First-principles data

compound, space group, case, theory, remark, result, observed
lithium aluminum ditelluride, "I-42d, No. 122", -, r²SCAN+rVV10, -, density 4.05 g/cm³; energy above competing phases -56 meV/atom; cohesive energy 3.42 eV/atom, -
orthorhombic indium(II) sulfide, "Pnnm, No. 58", -, HSE, -, theoretical band gap 1.80 eV, "band gap = 1.9 eV (single crystal, 300 K, optical measurements)"
Ni4FeO5, C2/m, -, r²SCAN+U, -, volume 9.3 Å³/atom, -
angelellite (Fe4O3(AsO4)2), "P-1, No. 2", -, r²SCAN, -, magnetisation 0.00 T, -
RuIrGeSi, "P4mm, No. 99", -, AM05, -, formation energy -0.40 eV/atom, -
AgSnF8, "P2/c, No. 13", -, r²SCAN, -, largest atomic moment 0.39 μB; magnetisation 0.00 T; lead of parallel spins over the best other order -2.9 meV per magnetic atom, -
BaCd2, "Fd-3m, No. 227", -, r²SCAN+rVV10, -, net magnetic moment 0.00 μB/atom, -
Be-doped CuGaSe2 (10^18.8 cm⁻³) grown at 650 °C with an anion share of 1 and a Cu share of 1, -, -, VASP (PBEsol with hybrid band edges), -, log10 of the holes per cm³ 17.85; log10 of the compensating charge per cm³ 19.94; supersaturation -0.325 eV, -
ferrous disulfide, "Pa-3, No. 205", in the unit cell of RuS2, SCAN, doubtful, theoretical smallest direct gap 1.034 eV, -
barium carbonate, "P6322, No. 182", -, r²SCAN, -, formation energy -2.38 eV/atom, "BaCO3 (witherite, Pnma): formation enthalpy = -1219 kJ/mol (298 K)"
Ni3GeSi5, "Imm2, No. 44", H interstitial, r²SCAN, -, binding energy of one added H atom -1.55 eV; volume that one added H atom takes up 7.3 Å³; change of the cell's net moment with one H atom added 0.00 μB, -
Sr2WO5, "Pna21, No. 33", -, "r²SCAN, for one domain at 0 K", -, size of the longitudinal piezoelectric coefficient d along c 21.8 pC/N, -